Q: What does r2SCAN give for Ag2ZnAl in P4/mmm?
A: The maximum ρλ over the transport axes is 11.7 ×10⁻¹⁶ Ω m².

Q: What does r2SCAN+rVV10 give for Mg4MnTe4Se in I-4?
A: The bulk elastic modulus is 42 GPa.

Task: estimate the HSE06 + SOC result for electrons in AgGaOS in P21/c.
Answer: maximum S²σ/τ at 600 K for abs(S) ≥ 100 μV/K 6.5 ×10¹⁰ W/(m K² s) and maximum S²σ/τ at 900 K for abs(S) ≥ 100 μV/K 13 ×10¹⁰ W/(m K² s)

Q: What does r2SCAN + SOC give for Cr₃MnNb₂ in R3̄m?
A: The spin magnetization is 0.38 T.

Q: What does r2SCAN+U give for CrCu₂InO₄ in P3̄m1 (at 300 K)?
A: The 3rd-order/2nd-order force ratio in percent for thermal displacements with classical statistics is 18, the percentage contribution of four-phonon processes to the scattering of heat-carrying phonons is 12 and the percentage contribution of tunneling to thermal conductivity is 0.00.

Task: estimate the r2SCAN+rVV10 with HSE06 band edges result for a film of cubic SrCl₂(110) on cubic HfO₂(110).
Answer: VBO (SrCl₂ relative to HfO₂) -1.07 eV and CBO (SrCl₂ relative to HfO₂) 0.140 eV

Task: estimate the r2SCAN+rVV10 result for the Ag(111)/GaS monolayer contact.
Answer: unrelaxed interfacial cleavage energy 0.437 J m-2, interlayer distance 2.892 Å, contact work function 4.583 eV and VL shift on addition of the two-dimensional layer -0.544 eV

Q: What does r2SCAN+U give for perovskite KCuF3 in I4/mcm?
A: The calculated band gap E_g is 2.75 eV.

Q: What does r2SCAN+U give for CaMnTi2O6 in P42mc?
A: The calculated nonpolar reference bandgap is 1.26 eV.

Q: What does r2SCAN give for Bi₃La₁₀Sn₃ in P6̄2m?
A: The La 5d electron count per atom (filled states) is 2.1, the centroid of the occupied La 5d PDOS (E_F = 0) is -1.59 eV, the La 4f electron count per atom (filled states) is 0.1, the centroid of the occupied La 4f PDOS (E_F = 0) is -1.32 eV, the Sn 5s electron count per atom (filled states) is 1.4 and the centroid of the occupied Sn 5s PDOS (E_F = 0) is -7.00 eV.

Task: estimate the HSE06 result for AlAsCo₂Ta₂ in Pmn2₁.
Answer: relative energy vs. I4̄2d ordering 12.09 meV/atom

Task: estimate the an estimate of Ce³⁺'s light (r2SCAN+U ΔSCF and a learned potential's force constants) result for Lu₃O₆Y in R3.
Answer: estimated ΔE_Stokes(Ce³⁺) 0.83 eV and estimated bandwidth of each component of the Ce³⁺ emission doublet at 300 K 371 meV

Task: estimate the PBEsol result for LuO₈Ta₂Y in C2.
Answer: static relative permittivity 19.7

Q: What does r2SCAN+U give for CsRbNpBr6 in P-31c?
A: The mean Cs Bader volume is 40.8 Å^3, the mean Rb Bader volume is 30.2 Å^3, the mean Np Bader volume is 19.6 Å^3 and the mean Br Bader volume is 43.6 Å^3.

Task: estimate the r2SCAN+rVV10 result for tin(II) phosphite (SnHPO₃) in P2₁/c.
Answer: atomic volume 14.1 A^3/atom
In experiments on SnHPO3 (Cc), the volume is 14.62 Å³/atom (295 K, diffraction).

Task: estimate the r2SCAN result for Ru-99 Mossbauer data on PdRuScY in F4̄3m.
Answer: δ(Ru) relative to metallic Ru -0.05 mm/s and Mössbauer quadrupole coupling of ruthenium 0.00 mm/s

Task: estimate the r2SCAN+D3(BJ) result for HfN₂Zn in I4̄2d (+2.4% biaxial strain in the (001) plane, other dimensions held).
Answer: minimum optical phonon frequency ω_min at the Γ point (imaginary modes negative) 139.2 cm-1, mean electronic dielectric constant ε_∞ 6.223, long-wavelength index of refraction (isotropic average) 2.495 and optical birefringence (extraordinary minus ordinary) 0.038

Q: What does PBEsol give for Ca2NCl in R-3m?
A: The minimum optical phonon frequency ω_min at the Γ point (imaginary modes negative) is 130.0 cm-1, the directionally averaged lattice thermal conductivity κ_L at 300 K is 6.616 W m⁻¹ K⁻¹, the lattice thermal conductivity κ_⊥ (normal to c) at 300 K is 8.115 W m⁻¹ K⁻¹, the c-axis phonon thermal conductivity κ_ph at T = 300 K is 3.618 W m⁻¹ K⁻¹ and the κ_l,avg (300 K, no isotope scattering) is 6.862 W m⁻¹ K⁻¹.

Q: What does r2SCAN give for Cu₁₆Mg₆Si₇ in Fm3̄m?
A: The r²SCAN fraction of the positive part of CTE(300 K) compensated by modes with γ_i < 0 is 0.00 %, the r2SCAN full-QHA average linear CTE at 300 K is 17.2 ppm/°C and the estimated high-T (∂P/∂T)_V from r2SCAN is 5.99 MPa/K.

Task: estimate the r2SCAN result for Sc4Pt in I4/m.
Answer: maximum spin moment within an atomic sphere 0.20 μB

Task: estimate the r2SCAN result for AuIrZn in P4/nmm.
Answer: L* 83, CIE a* 0.00, b* 4 and C* 4

Q: What does r2SCAN+U+rVV10 give for Cl₅CoCs₃ in I4/mcm?
A: The E above hull is 0.0 meV/atom and the density is 3.54 g/cm^3.

Q: What does r2SCAN give for a substitutional S atom adjacent to a F interstitial defect (S(Si)–Fᵢ) in silicon (Si)?
A: The E_b (positive if bound) for S(Si) (q = 0) + Fᵢ (q = +1) -> (S(Si)-Fᵢ) (q = +1) is 1.75 eV and the E_b (positive if bound) for S(Si) (q = +1) + Fᵢ (q = -1) -> (S(Si)-Fᵢ) (q = 0) is 1.53 eV.

Task: estimate the r2SCAN result for La3Rh2PdSn3 in P-62m.
Answer: maximum ρλ over the transport axes 34.4 ×10⁻¹⁶ Ω m²

Task: estimate the r2SCAN+rVV10 result for Br₉Rb₃Tl₂ in P3̄m1.
Answer: conduction-band effective mass parallel to the ab plane 0.17 m_0 and electron effective mass along [001] 0.16 m_0

Task: estimate the r2SCAN+rVV10 with HSE06 band edges result for a K vacancy (V(K)) in K₂S₂SeTh in C2/m (site 2a at 0 0 0, in the growth that favours it most) (remark: further charges may be stable).
Answer: E_form (E_F at midgap) 0.52 eV

Q: What does r2SCAN+U give for C₄CaNi₃O₁₂ in R32 (remark: the magnetic order is undecided)?
A: The magnetic moment per atom is 0.10 μB per atom.

Task: estimate the r2SCAN result for BiInPd in F4̄3m.
Answer: volume-specific absorption cross-section σ_abs/V of a small sphere in H₂O (400–700 nm) 18 μm²/μm³ and volume-specific absorption cross-section σ_abs/V of a small sphere in H₂O (700–1350 nm) 4.7 μm²/μm³

Task: estimate the HSE06 result for Hg₂K₆O in Fm3̄m.
Answer: calculated band gap E_g 0.00 eV

Task: estimate the r2SCAN result for Tb2FeGa6 in Fm-3m.
Answer: bulk elastic modulus 88 GPa

Task: estimate the r2SCAN result for ScPd2In2 in P-3m1.
Answer: In 5p electron count per atom (filled states) 2.2 and centroid of the occupied In 5p PDOS (E_F = 0) -2.89 eV

Task: estimate the r2SCAN+rVV10 result for SeTeZr in P3m1.
Answer: atomic volume 28.4 A^3/atom